Computed values

At the PET-OMAD-S (machine-learned potential) level, Sc2Se3 (space group R-3c) shows a lowest optical phonon frequency at Γ (imaginary shown as negative) of 74.06 cm-1, a linear CTE α_avg (300 K) of 10.31 ppm/°C, a Grüneisen γ(300 K) of 1.244, a constant-pressure heat capacity (Cp) at room temperature of 119.60 J/(mol K) and an entropy at 298.15 K of 176.75 J/(mol K).
At the DFT (r2SCAN) level, intermetallic MnFe4 (space group I4/m) shows an E above hull of 84 meV per atom, a cohesive energy of 4.29 eV atom⁻¹, a density of states at the Fermi energy of 0.76 per eV per atom, a band-structure Sommerfeld coefficient γ_band of 9.00 mJ/(mol K²) and a density of 7.47 g/cc.
According to PBEsol+DMFT, Zr3VO (space group Pm-3m) has a Sommerfeld coefficient γ of 14.240 mJ/(mol K²).
At the DFT (r2SCAN) level, intermetallic Mg2NiPd9 (space group P4/mmm) shows an E above hull of 31 meV per atom, a cohesive energy of 4.05 eV atom⁻¹, a density of states at the Fermi energy of 0.97 per eV per atom, a band-structure Sommerfeld coefficient γ_band of 27.4 mJ/(mol K²) and a density of 9.97 g/cc.
According to DFT (r2SCAN), amorphous Fe68Co19B13 (remark: a learned potential made the glass; some cells are partly ordered) has a phonon entropy at room temperature of 3.19 k_B per atom and a zero-point energy per atom of 44.5 meV per atom.
At the a learned potential, harmonic, at constant volume, without any electrons' part, on a structure that the potential relaxed and DFT didn't level, Zn2MnPd2O8 (space group C2/m) shows a MLIP harmonic CV(298 K) of 235 J/(mol K).
According to r2SCAN+rVV10, C10H8MnO6 (space group C2/c) has a heat capacity at constant volume (50 K) of 55 J/(mol K), a heat capacity at constant volume (100 K) of 115 J/(mol K), a heat capacity at constant volume (200 K) of 198 J/(mol K), a heat capacity at constant volume (298 K) of 262 J/(mol K), a heat capacity at constant volume (600 K) of 408 J/(mol K) and a heat capacity at constant volume (1000 K) of 503 J/(mol K).
At the PBEsol+DMFT level, Ta2CrMn3 (space group R-3m) shows a Sommerfeld coefficient γ of 45.960 mJ/(mol K²).
According to r2SCAN+rVV10, amorphous Hf70Y22Sr8 oxide (remark: a learned potential made the glass) has a phonon entropy at room temperature of 2.56 k_B per atom and a zero-point energy per atom of 64.1 meV per atom.
At the r2SCAN+rVV10 level, intermetallic BaBi5 (space group Immm) shows an E above hull of 58 meV per atom, a cohesive energy of 2.84 eV atom⁻¹, a density of states at the Fermi energy of 0.55 per eV per atom, a band-structure Sommerfeld coefficient γ_band of 7.80 mJ/(mol K²), a density of 9.54 g/cc and an E_form (SOC) of -0.357 eV atom⁻¹.
At the PBEsol+DMFT level, the (11-20) surface plane of intermetallic CoCuIn3 (space group P3m1) (4.4 Å thin film) shows a Sommerfeld coefficient γ of 12.805 mJ/(mol K²).
At the PBEsol+DMFT level, the gold nickel antimonide AuNiSb (space group F-43m) shows a Sommerfeld coefficient γ of 4.539 mJ/(mol K²).
At the DFT (r2SCAN) level, intermetallic LaRhPdIn (space group P-3m1) shows an E above hull of 30 meV per atom, a cohesive energy of 4.73 eV atom⁻¹, a density of states at the Fermi energy of 0.55 per eV per atom, a band-structure Sommerfeld coefficient γ_band of 5.16 mJ/(mol K²) and a density of 8.90 g/cc.
At the r2SCAN, harmonic level, lanthanum copper oxyselenide (LaCuOSe) (space group P4/nmm) (element: Cu) shows an ω_upper/ω_lower of the lowest phonon gap (r2SCAN, 1 if none) of 1.36, a DFT-r2SCAN zero point energy of 34.0 meV per atom, a phonon entropy at 298 K calculated with r2SCAN of 140.0 J/(mol K), a copper phonon band centre ωav (r2SCAN) of 87 cm-1, a ⟨F⟩_Cu (r²SCAN) of 34 N/m and an RMS displacement of Cu along one axis at 0 K (r2SCAN) of 0.0602 Å.
At the PBEsol+DMFT level, intermetallic Mg2Fe3Al (space group R-3m) shows a Sommerfeld coefficient γ of 89.34 mJ/(mol K²).
At the r2SCAN+rVV10 level, tungsten difluoride dioxide (WO2F2) (space group Cmcm) shows a vibrational contribution to the entropy at 50 K of 9.0 J/(mol K), a vibrational contribution to the entropy at 100 K of 29.5 J/(mol K), a vibrational contribution to the entropy at 200 K of 71.0 J/(mol K), a vibrational contribution to the entropy at 298 K of 104.5 J/(mol K), a vibrational contribution to the entropy at 600 K of 177.5 J/(mol K) and a vibrational contribution to the entropy at 1000 K of 237.5 J/(mol K).
In the lab, Al7C3N3 (P63mc) shows a density of 3.046 g/cm³. According to DFT (r2SCAN), Al7C3N3 (space group P63mc) has an E above hull of 110 meV per atom, a cohesive energy of 5.56 eV atom⁻¹, a density of states at the Fermi energy of 0.10 per eV per atom, a band-structure Sommerfeld coefficient γ_band of 3.0 mJ/(mol K²) and a density of 3.08 g/cc.
According to PBEsol+DMFT, intermetallic MnFe6 (space group C2/m) (uniaxial [010] strain of +3%) (remark: not the ground state) has a Sommerfeld coefficient γ of 58.114 mJ/(mol K²).
At the PBEsol+DMFT level, 1T-vanadium disulfide (VS2) shows a Sommerfeld coefficient γ of 9.969 mJ/(mol K²).
Experimentally, NbSe2 (P63/mmc) has a Sommerfeld coefficient of 20.49 mJ/(mol K²). At the PBEsol+DMFT level, 1T-niobium diselenide (NbSe2) shows a Sommerfeld coefficient γ of 4.770 mJ/(mol K²).
At the DFT (r2SCAN) level, intermetallic Fe5Co3 (space group Im-3m) shows an E above hull of 0.0 meV per atom, a cohesive energy of 4.87 eV atom⁻¹, a density of states at the Fermi energy of 0.24 per eV per atom, a band-structure Sommerfeld coefficient γ_band of 4.56 mJ/(mol K²) and a density of 8.30 g/cc.
At the DFT (r2SCAN) level, CrRh12Pt3 (space group P4/mmm) shows an E above hull of 27 meV per atom, a cohesive energy of 5.42 eV atom⁻¹, a density of states at the Fermi energy of 1.19 per eV per atom, a band-structure Sommerfeld coefficient γ_band of 44.8 mJ/(mol K²), a density of 13.91 g/cc and an E_form (SOC) of -0.063 eV atom⁻¹.
At the DFT (r2SCAN) level, Sr2AgZn4Ga3 (space group P-4m2) shows an E above hull of 32 meV per atom, a cohesive energy of 2.44 eV atom⁻¹, a density of states at the Fermi energy of 0.44 per eV per atom, a band-structure Sommerfeld coefficient γ_band of 10.3 mJ/(mol K²) and a density of 6.10 g/cc.
At the r2SCAN+U level, the cerium plutonium oxide Ce3PuO7 (space group Cmcm) shows an E above hull of 32 meV per atom, a density of states at the Fermi energy of 1.08 per eV per atom, a band-structure Sommerfeld coefficient γ_band of 27.9 mJ/(mol K²), a density of 7.63 g/cc and a density of states at the Fermi level with spin-orbit coupling of 1.09 per eV per atom.
At the r2SCAN+rVV10 level, amorphous La45Te55 oxide (remark: a learned potential made the glass) shows a phonon entropy at room temperature of 3.10 k_B per atom and a zero-point energy per atom of 56.8 meV per atom.
At the r2SCAN+U level, the cobalt manganese oxide Co3MnO8 (space group P6_3mc) shows a vibrational contribution to the entropy at 50 K of 4 J/(mol K), a vibrational contribution to the entropy at 100 K of 22 J/(mol K), a vibrational contribution to the entropy at 200 K of 83 J/(mol K), a vibrational contribution to the entropy at 298 K of 151 J/(mol K), a vibrational contribution to the entropy at 600 K of 319 J/(mol K) and a vibrational contribution to the entropy at 1000 K of 462 J/(mol K).
According to DFT (PBEsol), B2 PdLi has a linear CTE α_avg (300 K) of 18.58 ppm/°C, a Grüneisen γ(300 K) of 1.705, a constant-pressure heat capacity (Cp) at room temperature of 44.38 J/(mol K) and an entropy at 298.15 K of 56.00 J/(mol K).
At the DFT (r2SCAN) level, Y12MgCo6 (space group Im-3) shows an E above hull of 26 meV per atom, a cohesive energy of 4.25 eV atom⁻¹, a density of states at the Fermi energy of 1.02 per eV per atom, a band-structure Sommerfeld coefficient γ_band of 45.6 mJ/(mol K²) and a density of 5.09 g/cc.
According to DFT (r2SCAN), AgSb5O13 (space group Cmcm) has a heat capacity at constant volume (50 K) of 59 J/(mol K), a heat capacity at constant volume (100 K) of 146 J/(mol K), a heat capacity at constant volume (200 K) of 274 J/(mol K), a heat capacity at constant volume (298 K) of 350 J/(mol K), a heat capacity at constant volume (600 K) of 433 J/(mol K) and a heat capacity at constant volume (1000 K) of 458 J/(mol K).
At the DFT (r2SCAN) level, Nb3Mn8Si (space group P3m1) shows an E above hull of 150 meV per atom, a cohesive energy of 4.18 eV atom⁻¹, a density of states at the Fermi energy of 0.75 per eV per atom, a band-structure Sommerfeld coefficient γ_band of 21.1 mJ/(mol K²) and a density of 7.49 g/cc.
Experimentally, URhAl (P-62m) has a Sommerfeld coefficient of 75 mJ/(mol K²). According to DFT (r2SCAN), intermetallic URhAl (space group P-62m) has an E above hull of 85 meV per atom, a cohesive energy of 5.53 eV atom⁻¹, a density of states at the Fermi energy of 0.77 per eV per atom, a band-structure Sommerfeld coefficient γ_band of 5.46 mJ/(mol K²), a density of 10.78 g/cc and an E_form (SOC) of -0.724 eV atom⁻¹.
At the DFT (r2SCAN) level, the barium iridium niobium oxide Ba4Ir3NbO12 (space group R-3m) shows a heat capacity at constant volume (50 K) of 92 J/(mol K), a heat capacity at constant volume (100 K) of 198 J/(mol K), a heat capacity at constant volume (200 K) of 332 J/(mol K), a heat capacity at constant volume (298 K) of 400 J/(mol K), a heat capacity at constant volume (600 K) of 468 J/(mol K) and a heat capacity at constant volume (1000 K) of 488 J/(mol K).